Computed values

According to r²SCAN+rVV10, Au2SrGeSe2S2 [C2, no. 5] has a second-order elastic constant C44 of 1.2 GPa, a second-order elastic constant C55 of 13.1 GPa, a second-order elastic constant C66 of 10.3 GPa, a second-order elastic constant C15 of -11.8 GPa, a second-order elastic constant C25 of 2.4 GPa and a second-order elastic constant C35 of -12.5 GPa.
According to DFT-r2SCAN, La2Rh2Si [C2/c] has a second-order elastic constant C44 of 20.0 GPa, a second-order elastic constant C55 of 29.0 GPa, a second-order elastic constant C66 of 34.6 GPa, a second-order elastic constant C15 of -0.4 GPa, a second-order elastic constant C25 of 22.0 GPa and a second-order elastic constant C35 of -0.4 GPa.
According to DFT-r2SCAN, Co2MnMgC [P4/mmm, no. 123] has a second-order elastic constant C11 of 264 GPa, a second-order elastic constant C12 of 95.1 GPa, a second-order elastic constant C13 of 39.1 GPa, a second-order elastic constant C33 of 302 GPa, a second-order elastic constant C44 of 72.3 GPa and a second-order elastic constant C66 of 92.2 GPa.
At the DFT-r2SCAN level, Cu3PdSr2Ge4 [P-4m2, no. 115] shows a second-order elastic constant C11 of 130 GPa, a second-order elastic constant C12 of 42.0 GPa, a second-order elastic constant C13 of 66.7 GPa, a second-order elastic constant C33 of 126 GPa, a second-order elastic constant C44 of 41.4 GPa and a second-order elastic constant C66 of 30.7 GPa.
At the DFT-r2SCAN level, ordered Ge0.0625Si0.9375 [P1, no. 1] shows a second-order elastic constant C44 of 56.5 GPa, a second-order elastic constant C55 of 76.9 GPa, a second-order elastic constant C66 of 74.6 GPa, a second-order elastic constant C14 of -5.0 GPa, a second-order elastic constant C15 of -8.4 GPa and a second-order elastic constant C16 of -10.6 GPa.
According to DFT-r2SCAN, CaSc3Ga4 [P4/mmm] has a second-order elastic constant C11 of 144 GPa, a second-order elastic constant C12 of 7.6 GPa, a second-order elastic constant C13 of 61.0 GPa, a second-order elastic constant C33 of 92.9 GPa, a second-order elastic constant C44 of 66.6 GPa and a second-order elastic constant C66 of 14.1 GPa.
According to r²SCAN+U, Ruddlesden-Popper Cr2Sr3O7 [I4/mmm, no. 139] has a second-order elastic constant C11 of 237 GPa, a second-order elastic constant C12 of 111 GPa, a second-order elastic constant C13 of 94.5 GPa, a second-order elastic constant C33 of 272 GPa, a second-order elastic constant C44 of 79.1 GPa and a second-order elastic constant C66 of 106 GPa.
At the DFT-r2SCAN level, Au5MnMg4 [P4/mmm, no. 123] shows a second-order elastic constant C11 of 119 GPa, a second-order elastic constant C12 of 86.2 GPa, a second-order elastic constant C13 of 86.8 GPa, a second-order elastic constant C33 of 117 GPa, a second-order elastic constant C44 of 58.9 GPa and a second-order elastic constant C66 of 59.4 GPa.
According to r²SCAN+U, MgV5O10 [P1] has a second-order elastic constant C24 of 2.3 GPa, a second-order elastic constant C25 of -4.0 GPa, a second-order elastic constant C26 of -26.1 GPa, a second-order elastic constant C34 of -4.5 GPa, a second-order elastic constant C35 of 6.1 GPa and a second-order elastic constant C36 of -18.3 GPa.
At the r²SCAN+U level, knebelite (FeMnSiO4) shows a second-order elastic constant C44 of 53.5 GPa, a second-order elastic constant C55 of 59.5 GPa and a second-order elastic constant C66 of 29.2 GPa.
According to DFT-r2SCAN, Pa2TeO8 [C2/m] has a second-order elastic constant C46 of 27.5 GPa.
According to r²SCAN+rVV10, C10H16Cu3N10Zn [P-1, no. 2] has a second-order elastic constant C24 of 2.1 GPa, a second-order elastic constant C25 of 0.0 GPa, a second-order elastic constant C26 of 1.1 GPa, a second-order elastic constant C34 of 2.4 GPa, a second-order elastic constant C35 of 3.5 GPa and a second-order elastic constant C36 of -2.1 GPa.
According to r²SCAN+rVV10, SrAsS3 [P1, no. 1] has a second-order elastic constant C44 of 18.9 GPa, a second-order elastic constant C55 of 8.7 GPa, a second-order elastic constant C66 of 4.5 GPa, a second-order elastic constant C14 of 1.7 GPa, a second-order elastic constant C15 of -0.7 GPa and a second-order elastic constant C16 of -0.1 GPa.
At the r²SCAN+rVV10 level, BaCaAs2 [P-62m] shows a second-order elastic constant C11 of 70.3 GPa, a second-order elastic constant C12 of 30.0 GPa, a second-order elastic constant C13 of 29.2 GPa, a second-order elastic constant C33 of 78.1 GPa and a second-order elastic constant C44 of 24.7 GPa.
At the DFT-r2SCAN level, NiCoP2 [Pmc21, no. 26] shows a second-order elastic constant C11 of 262 GPa, a second-order elastic constant C12 of 90.5 GPa, a second-order elastic constant C13 of 137 GPa, a second-order elastic constant C22 of 243 GPa, a second-order elastic constant C23 of 137 GPa and a second-order elastic constant C33 of 314 GPa.
At the DFT-r2SCAN level, Sc2SiS [Cmcm] shows a second-order elastic constant C11 of 180 GPa, a second-order elastic constant C12 of 49.2 GPa, a second-order elastic constant C13 of 81.8 GPa, a second-order elastic constant C22 of 234 GPa, a second-order elastic constant C23 of 33.2 GPa and a second-order elastic constant C33 of 197 GPa.
According to r²SCAN+U, α-PbO2-type manganous fluoride has a second-order elastic constant C11 of 108 GPa, a second-order elastic constant C12 of 75.3 GPa, a second-order elastic constant C13 of 75.9 GPa, a second-order elastic constant C22 of 101 GPa, a second-order elastic constant C23 of 51.7 GPa and a second-order elastic constant C33 of 120 GPa.
According to DFT-r2SCAN, ErVO4 (erbium vanadate) [I41/amd, no. 141] has a second-order elastic constant C11 of 274 GPa, a second-order elastic constant C12 of 54.9 GPa, a second-order elastic constant C13 of 93.5 GPa, a second-order elastic constant C33 of 336 GPa, a second-order elastic constant C44 of 51.3 GPa and a second-order elastic constant C66 of 21.0 GPa. In the lab, it shows a C11 of 256.6 GPa (Brillouin scattering), a C12 of 53 GPa (Brillouin scattering), a C13 of 79 GPa (Brillouin scattering), a C33 of 313 GPa (Brillouin scattering), a C44 of 50.1 GPa (Brillouin scattering) and a C66 of 17.7 GPa (Brillouin scattering).
At the DFT-r2SCAN level, PdGeS [Pca21] shows a second-order elastic constant C44 of 48.9 GPa, a second-order elastic constant C55 of 52.9 GPa and a second-order elastic constant C66 of 50.6 GPa.
According to DFT-r2SCAN, Nb2Pt3 [Immm] has a second-order elastic constant C11 of 455 GPa, a second-order elastic constant C12 of 189 GPa, a second-order elastic constant C13 of 108 GPa, a second-order elastic constant C22 of 405 GPa, a second-order elastic constant C23 of 210 GPa and a second-order elastic constant C33 of 404 GPa.
According to DFT-r2SCAN, Nb2SrO4 [Pbcm, no. 57] has a second-order elastic constant C44 of 29.9 GPa, a second-order elastic constant C55 of 121 GPa and a second-order elastic constant C66 of 59.6 GPa.
According to DFT-r2SCAN, Cu4ZrMg [F-43m, no. 216] has a second-order elastic constant C11 of 191 GPa, a second-order elastic constant C12 of 96.8 GPa and a second-order elastic constant C44 of 73.0 GPa.
According to DFT-r2SCAN, Ca3AgZn2 [P4/mmm] has a second-order elastic constant C11 of 55.1 GPa, a second-order elastic constant C12 of 29.4 GPa, a second-order elastic constant C13 of 28.9 GPa, a second-order elastic constant C33 of 55.8 GPa, a second-order elastic constant C44 of 24.6 GPa and a second-order elastic constant C66 of 30.6 GPa.
At the DFT-r2SCAN level, Ir5PtS8 [F-43m, no. 216] shows a second-order elastic constant C11 of 150 GPa, a second-order elastic constant C12 of 168 GPa and a second-order elastic constant C44 of 32.6 GPa.
According to DFT-r2SCAN, Sn2BaF10 [C2/c, no. 15] has a second-order elastic constant C44 of 17.4 GPa, a second-order elastic constant C55 of 21.7 GPa, a second-order elastic constant C66 of 21.2 GPa, a second-order elastic constant C15 of 2.5 GPa, a second-order elastic constant C25 of 3.5 GPa and a second-order elastic constant C35 of 4.0 GPa.
At the DFT-r2SCAN level, K2Cd(SeO4)2·2H2O [P-1, no. 2] shows a second-order elastic constant C24 of -0.4 GPa, a second-order elastic constant C25 of -1.4 GPa, a second-order elastic constant C26 of -1.3 GPa, a second-order elastic constant C34 of 3.6 GPa, a second-order elastic constant C35 of 2.3 GPa and a second-order elastic constant C36 of -11.0 GPa.
At the r²SCAN+rVV10 level, GaCuP2Cl4 [Ccce, no. 68] shows a second-order elastic constant C11 of 27.4 GPa, a second-order elastic constant C12 of 5.8 GPa, a second-order elastic constant C13 of 13.1 GPa, a second-order elastic constant C22 of 27.2 GPa, a second-order elastic constant C23 of 8.7 GPa and a second-order elastic constant C33 of 21.2 GPa.
According to DFT-r2SCAN, In3PtRh2Mg3 [P-62m, no. 189] has a second-order elastic constant C11 of 176 GPa, a second-order elastic constant C12 of 88.7 GPa, a second-order elastic constant C13 of 81.2 GPa, a second-order elastic constant C33 of 118 GPa and a second-order elastic constant C44 of 47.5 GPa.
According to r²SCAN+rVV10, NH4Gd(C2O4)2·H2O [P2/c] has a second-order elastic constant C11 of 41.6 GPa, a second-order elastic constant C12 of 23.1 GPa, a second-order elastic constant C13 of 28.7 GPa, a second-order elastic constant C22 of 53.1 GPa, a second-order elastic constant C23 of 16.7 GPa and a second-order elastic constant C33 of 39.5 GPa.
According to DFT-r2SCAN, LaScPt2Zn [I-4m2] has a second-order elastic constant C11 of 130 GPa, a second-order elastic constant C12 of 95.4 GPa, a second-order elastic constant C13 of 90.9 GPa, a second-order elastic constant C33 of 168 GPa, a second-order elastic constant C44 of 8.9 GPa and a second-order elastic constant C66 of 35.1 GPa.
According to r²SCAN+rVV10, Y5BiSe4 [C2/m] has a second-order elastic constant C44 of 33.1 GPa, a second-order elastic constant C55 of 52.2 GPa, a second-order elastic constant C66 of 74.5 GPa, a second-order elastic constant C15 of -11.6 GPa, a second-order elastic constant C25 of -24.3 GPa and a second-order elastic constant C35 of 33.8 GPa.
At the DFT-r2SCAN level, Sc4CS3 [Cmmm, no. 65] shows a second-order elastic constant C44 of 73.7 GPa, a second-order elastic constant C55 of 107 GPa and a second-order elastic constant C66 of 68.5 GPa.